According to DFT-r2SCAN, Y8ZnAl2 [C2/m] has a bulk modulus B_0 of 48 GPa.
According to DFT-PBEsol, AgMg2Ga [R3m] has a bulk modulus B_0 of 58 GPa.
According to DFT-r2SCAN, CsBiSc2O6 [R-3] has a bulk modulus B_0 of 49 GPa.
At the r2SCAN+rVV10 level, Sc3Bi2Te [C2/m] shows a bulk modulus B_0 of 67 GPa.
According to DFT-r2SCAN, La3Pd4 [R-3] has a bulk modulus B_0 of 77 GPa.
According to DFT-PBEsol, ordered AgBa0.5Sr0.25Ca0.25Bi [C2/m] has a bulk modulus B_0 of 41 GPa.
At the r2SCAN+U level, Mg4W2O9 [C2/c] shows a bulk modulus B_0 of 158 GPa.
According to DFT-r2SCAN, Mn3Co2RuAs3 [Amm2] has a bulk modulus B_0 of 133 GPa.
According to DFT-r2SCAN, Y3Pt5Se [Pmmn] has a bulk modulus B_0 of 121 GPa.
According to DFT-r2SCAN, infinite-layer SrFeO2 has a bulk modulus B_0 of 119 GPa.
According to r2SCAN+rVV10, Sr2PdO3 [Immm] has a bulk modulus B_0 of 114 GPa.
At the DFT-PBEsol level, ordered Sr0.5Ca0.5FeAs1.5P0.5 [Pm] shows a bulk modulus B_0 of 78 GPa.
According to DFT-r2SCAN, LaMg2Ir2 [I4/mmm] has a bulk modulus B_0 of 95 GPa.
According to DFT-PBEsol, CaY6ThC10 [Pm] has a bulk modulus B_0 of 101 GPa.
At the PBE0 level, cubic Nb3Sn shows a bulk modulus B_0 of 179 GPa. In experiments on it, the bulk modulus is 154 GPa (300 K).
At the DFT-PBEsol level, Zr3VC2N2 [P-6m2] shows a bulk modulus B_0 of 266 GPa.
At the PET-OMAD-S (machine-learned potential) level, LaAuSn [F-43m] shows a bulk modulus B_0 of 74 GPa.
At the DFT-r2SCAN level, ordered Sr0.5Ca0.5AgAs [P-3m1] shows a bulk modulus B_0 of 58 GPa.
According to rev-vdW-DF2, BiSeCl [P63mc] has a bulk modulus B_0 of 24 GPa.
According to MACE-MPA-0 (machine-learned potential), Ta6TiV3Ag2 [I4mm] (remark: doubtful: it relaxed to a cell whose proportions differ from the given one's by over 8%) has a bulk modulus B_0 of 139 GPa.
At the DFT-PBEsol level, K2H6GeO6 [R-3] shows a bulk modulus B_0 of 42 GPa.
According to PET-OMat-S (machine-learned potential), Ta3MnFe2 [P4/mmm] has a bulk modulus B_0 of 214 GPa.
At the r2SCAN+rVV10 level, GeSb4Se4 [P-3m1] shows a bulk modulus B_0 of 36 GPa.
At the DFT-r2SCAN level, Ca2AsPO7 [Cm] shows a bulk modulus B_0 of 85 GPa.